First-principles data

- double perovskite YNMO: r2SCAN+U root-mean-square displacement of Y along one axis at 0 K 0.035 Å, root-mean-square displacement of Ni along one axis at 0 K 0.037 Å, root-mean-square displacement of Mn along one axis at 0 K 0.033 Å, root-mean-square displacement of O along one axis at 0 K 0.053 Å
- GdVO4 (I41/amd): PET-OMat, Reuss's bound at 300 K, on a structure that the potential relaxed and DFT didn't bulk elastic modulus 114 GPa [experiment: bulk modulus = 114.6 GPa (powder, ultrasonic measurements)]
- HfAgCsTe$_{3}$ (P2$_{1}$/m, No. 11), niobium substituting for hafnium (Nb$_\text{Hf}$), under the most favorable growth conditions for the defect: r2SCAN+rVV10 with HSE06 band edges formation energy in the +1 charge state with the Fermi level at the valence band maximum 0.56 eV, formation energy in the 0 charge state with the Fermi level at the valence band maximum 0.55 eV, formation energy in the -1 charge state with the Fermi level at the valence band maximum 1.22 eV, formation energy in the -2 charge state with the Fermi level at the valence band maximum 2.40 eV
- ZnRuSi4 (I4/mcm): r²SCAN optical absorption per unit volume of a small spherical particle in water between 400 and 700 nm 6.5 μm²/μm³, optical absorption per unit volume of a small spherical particle in water between 700 and 1350 nm 1.1 μm²/μm³
- SnPO3F (P21/c), O on F's site: r2SCAN+rVV10 with HSE06 band edges acceptor level (0/-) above E$_{v}$ 1.56 eV, acceptor level (0/-) below E$_{c}$ 2.90 eV
- C$_{4}$HClN$_{2}$S$_{2}$ (P2$_{1}$/c, No. 14): r2SCAN+rVV10 b-axis hole effective mass 3.2 m0, effective mass of holes in the c direction 3.3 m0, hole effective mass along a* 5.9 m0
- PtMn$_{3}$ (P6$_{3}$/mmc, No. 194): r²SCAN saturation magnetization 0.73 T, DOS spin polarization at E$_{F}$ -22 %
- K3GaSe3 (P21/c): HSE calculated energy band gap 3.25 eV
- Li$_{4}$O$_{6}$ (Cc, No. 9): r²SCAN ω$_{p}$ 1.35 eV, √⟨v_F²⟩ 1.48 ×10⁵ m/s, ρ·λ 43.5 ×10⁻¹⁶ Ω m², smallest intraband plasma frequency 0.55 eV, max. plasma freq. 1.88 eV, ρλ product along the best axis 24.6 ×10⁻¹⁶ Ω m²
- AlGaIrCa (C2/m, No. 12): r²SCAN ω$_{p}$ 4.54 eV, √⟨v_F²⟩ 5.78 ×10⁵ m/s, ρ·λ 14.7 ×10⁻¹⁶ Ω m², smallest intraband plasma frequency 2.43 eV, max. plasma freq. 5.40 eV, ρλ product along the best axis 10.6 ×10⁻¹⁶ Ω m²
- Pd$_{12}$Mg$_{3}$Sc (P4/mmm, No. 123): r²SCAN nearest-neighbour bond length d(Mg–Pd) 2.78 Å, Pd–Pd nearest-neighbor distance 2.78 Å, nearest-neighbour bond length d(Sc–Pd) 2.79 Å
- Bi$_{2}$SmO$_{4}$Cl (P4/mmm, No. 123), hole carriers: r2SCAN + spin-orbit coupling thermopower at 300 K for a doping level of 1e+18 cm⁻³ 589 uV/K, thermopower at 300 K for a doping level of 1e+19 cm⁻³ 392 uV/K, thermopower at 300 K for a doping level of 1e+20 cm⁻³ 204 uV/K, thermopower at 300 K for a doping level of 1e+21 cm⁻³ 83 uV/K
- Ti5WGa4 (P4/mmm): r²SCAN main component V$_{zz}$ of the EFG tensor at W 10.6 ×10²¹ V/m², quadrupole asymmetry parameter for tungsten 0.00
- Ca2FeIr4Ge3 (P-4m2): r²SCAN mean atomic volume 17.7 Å^3/atom
- PbBa$_{3}$F$_{8}$ (I4/mmm, No. 139): r²SCAN m*$_{DOS}$ (electrons) 1.4 m0, N$_{c}$ at 300 K 4.3e+19 per cm³, energy separation between the two lowest conduction bands 0.40 eV, effective mass (holes) 4.6 m0, valence-band density-of-states effective mass 7.4 m0, effective density of states in the valence band at 300 K 5e+20 per cm³
- Mg$_{3}$TeS$_{2}$ (Cmc2$_{1}$, No. 36): GGA-PBEsol calculated energy band gap 2.69 eV